DFT results

Calculations on β-Na₂ThF₆ with r²SCAN yield a bulk elastic modulus of 58 GPa.
Experimentally, CdTe (F-43m) has a volume of 34.01 Å³/atom (diffraction). With RPBE, we obtain for rock-salt CdTe an atomic volume of 29.5 Å^3/atom.